{"compound": "ordered W0.5Mo0.5Si", "space_group": "Imm2", "method": "GGA-PBEsol", "Poisson's ratio νH in the Hill approximation": 0.285, "polycrystalline longitudinal sound velocity [km s⁻¹]": 6.235, "polycrystalline transverse sound velocity [km s⁻¹]": 3.419, "Debye temperature ΘD from the average sound velocity [K]": 464.3}
{"compound": "Cu2In4SbPSe4", "space_group": "C222", "system": "keeping the Cu2In4SbPTe4 lattice", "method": "r²SCAN", "remark": "without LO-TO splitting", "highest-frequency Γ mode without LO–TO splitting [cm⁻¹]": 255}
{"compound": "Ti3Sn", "space_group": "Pm-3m", "system": "+1% uniaxial strain along [111]", "method": "PET-MAD-S 1.6 (machine-learned potential)", "softest optical mode frequency at q = 0 (negative if unstable) [cm⁻¹]": 169.4}
{"compound": "Pb3SiO6", "space_group": "R-3", "method": "r²SCAN", "static dielectric constant": 68.8}
{"compound": "Hg2ZnS3", "space_group": "Cmc21", "system": "interstitial Hg", "method": "r2SCAN with HSE06 band edges", "remark": "further charges may be stable", "transition level ε(1+/2+) measured from the VBM [eV]": 1.23, "transition level ε(1+/2+) measured down from the CBM [eV]": 0.02, "transition level ε(0/1+) measured from the VBM [eV]": 1.25, "transition level ε(0/1+) measured down from the CBM [eV]": 0.01}
{"compound": "Fe", "space_group": "Fm-3m", "observed": "volume = 11.58 Å³/atom (diffraction)", "method": "PET-OMAD-S (machine-learned potential)", "cell volume per atom [Å³ per atom]": 9.9}
{"compound": "4H-ZnSe", "space_group": "P63mc", "system": "holes", "method": "r2SCAN+SOC", "Seebeck coefficient α for a doping density of 1e+18/cm³ at 300 K [uV/K]": 499, "Seebeck coefficient α for a doping density of 1e+19/cm³ at 300 K [uV/K]": 306, "Seebeck coefficient α for a doping density of 1e+20/cm³ at 300 K [uV/K]": 135, "Seebeck coefficient α for a doping density of 1e+21/cm³ at 300 K [uV/K]": 33}
{"compound": "CaPd2Sn2", "space_group": "C2/m", "method": "r²SCAN", "avg. Bader vol. (Ca) [Å³]": 15.4, "avg. Bader vol. (Pd) [Å³]": 23.8, "avg. Bader vol. (Sn) [Å³]": 25.6}
{"compound": "Ca2Mg3Au2", "space_group": "C2/m", "method": "r²SCAN", "ε″ (interband, 3 eV)": 4.1, "ε″ (interband, 5 eV)": 3.9}
{"compound": "Mn2Pt4Zn3", "space_group": "C2/m", "method": "r²SCAN", "net magnetic moment μ [μB/atom]": 0.00}
{"compound": "PdPtAuSn", "space_group": "F-43m", "method": "r²SCAN", "cell volume per atom [Å³ per atom]": 16.9}
{"compound": "Sr4P2Te", "space_group": "Fd-3m", "system": "at 300 K", "method": "r2SCAN+rVV10", "size of cubic forces relative to harmonic forces in per cent for classical thermal motion": 21, "four-phonon percentage of the total scattering rate of heat-carrying phonons": 5, "percent of lattice heat conduction due to interband phonon tunneling": 10}
{"compound": "LaMg(111) [Pm-3m]/hafnium oxide (111) [Fm-3m] interface", "method": "r2SCAN+rVV10 with HSE06 band edges", "remark": "this method failed a lab check: a barrier's change between two metals on one substrate", "n-type Schottky barrier height [eV]": 1.08, "p-type Schottky barrier height [eV]": 4.35}
{"compound": "ThB6", "space_group": "Pm-3m", "method": "r²SCAN", "net magnetic moment μ [μB/atom]": 0.00}
{"compound": "(010) Zr3O3N2 surface", "space_group": "Cm", "system": "Zr3O3N2 termination above Zr3O3N2", "method": "r²SCAN", "E_surf [J m⁻²]": 1.21}
{"compound": "trititanium aluminide (0001) [P6_3/mmc]/Ho2O2Se(0001) [P-3m1] interface, fit 2", "method": "r2SCAN+rVV10 with HSE06 band edges", "remark": "this method failed a lab check: a barrier's change between two metals on one substrate; 4f levels left out", "n-type Schottky barrier height [eV]": 0.553, "p-type Schottky barrier height [eV]": 2.41}